First-principles data

tetragonal Mg7NiO8 (001) surface (P4/mmm), outermost layer Mg2O2, subsurface Mg2O2 and MgNiO2, from the bulk band edges / HSE06 hybrid DFT / E_vac − E_CBM: 0.35 eV
monoclinic SrLaGa8 (C2/m), +0.5% biaxial strain in the (001) plane / GGA-PBEsol / volume per atom: 20.6 A^3/atom
monoclinic YSbF8 (P21/m) / r2SCAN meta-GGA (remark: without LO-TO splitting) / maximum zone-center phonon frequency (no LO-TO splitting): 697 cm-1
monoclinic Al4TiO8 (C2/m) / HSE06 hybrid DFT / computed Eg: 4.19 eV
monoclinic Ca3USc2As6 (C2/m) / r2SCAN shifted to the HSE06 gap + SOC / computed excess of the optical onset over the energy gap: 0.13 eV / direct absorption onset at α = 10 μm⁻¹: 1.75 eV / α_direct at λ = 589 nm: 34 per μm / η_max of an ideal 0.5 μm thick solar cell (direct transitions only): 29.6 %
trigonal BaPbTeO6 (P312) / r2SCAN meta-GGA / nearest-neighbour Te–O distance: 1.94 Å / nearest-neighbour Pb–O distance: 2.18 Å / nearest-neighbour Ba–O distance: 2.72 Å
hexagonal NaAlSi (P-6m2) / GGA-PBEsol / volume per atom: 23.4 A^3/atom [measured: NaAlSi (P4/nmm): volume 21.03 Å³/atom (diffraction)]
rhombohedral Ca4Zn3Ga (R-3m) / r2SCAN meta-GGA / E_form: -0.30 eV per atom
tetragonal NbCoIrGa (I-4m2) / r2SCAN meta-GGA / average volume of niobium atoms by Bader partitioning: 12.3 Å^3 / average volume of cobalt atoms by Bader partitioning: 12.2 Å^3 / average volume of iridium atoms by Bader partitioning: 19.4 Å^3 / average volume of gallium atoms by Bader partitioning: 12.1 Å^3
monoclinic Na3ZrF7 (Cm) / r2SCAN shifted to the HSE06 gap / direct absorption onset at α = 1 μm⁻¹: 8.78 eV / computed excess of the optical onset over the energy gap: 0.19 eV / direct absorption onset at α = 10 μm⁻¹: 9.27 eV / α_direct at λ = 589 nm: 0.00 per μm / η_max of an ideal 0.5 μm thick solar cell (direct transitions only): 0.0 %
monoclinic PtAu2F6 (P21/c) / r2SCAN + SOC (remark: The undoped crystal's own electrons and holes change the coefficient by 10 μV/K or more up to 10¹⁹ per cm³ at 600 K and up to 10²⁰ at 900 K, and the second set's often at heavier doping and lower temperature too. Those values hang on the gap, and on giving electrons and holes the same relaxation time. r2SCAN usually makes a gap too narrow. HSE06 gives these bands a gap of 1.52 eV) / intrinsic conductivity per unit relaxation time (σ/τ) at T = 300 K: 2.4e-05 ×10¹⁸ per Ω m s / intrinsic conductivity per unit relaxation time (σ/τ) at T = 600 K: 0.031 ×10¹⁸ per Ω m s / intrinsic conductivity per unit relaxation time (σ/τ) at T = 900 K: 0.41 ×10¹⁸ per Ω m s
cubic Rb4LiMn3Br12 (Im-3m) / r2SCAN+U+rVV10 / volume per atom: 29.5 A^3/atom